Calculated properties

HSE06 run on monoclinic Ca5CuO6 [C2/m], (131) face, outermost layer Ca5CuO6, subsurface Ca5CuO6, from the bulk band edges finished: surface ionization energy = 4.82 eV
HSE06 run on cubic SrTiO3 [Pm-3m], (210) surface, ending in half a plane of SrO over TiO2, from the bulk band edges finished: surface ionization energy = 6.57 eV; vs measured: SrTiO3 (cubic perovskite, Pm-3m): surface ionisation energy = 7.5 eV ((001) face, photoelectron spectroscopy)
HSE06 run on rhombohedral TlTmSe2 [R-3m], (10-14) face, outermost layer Se, subsurface TlTm, from the bulk band edges (remark: 4f levels left out) finished: surface ionization energy = 4.24 eV
r2SCAN run on hexagonal KNbSe2 [P63/mmc], (0001) face finished: surface ionization energy = 1.97 eV
HSE06 run on cubic Zr3SnO8 [P-43m], (111) face, outermost layer O, subsurface 3 O, from the bulk band edges finished: surface ionization energy = 8.26 eV
r2SCAN run on rhombohedral Y6WO12 [R-3], (0001) face finished: surface ionization energy = 6.16 eV
LDA run on monoclinic Hf3TiS2Se6 [C2], freestanding sheet, 1 layer finished: surface ionization energy = 5.74 eV
rev-vdW-DF2 run on Rb2ZrCl4Br2 [C2/m], (010) surface, 10.9 Å film finished: surface ionization energy = 7.06 eV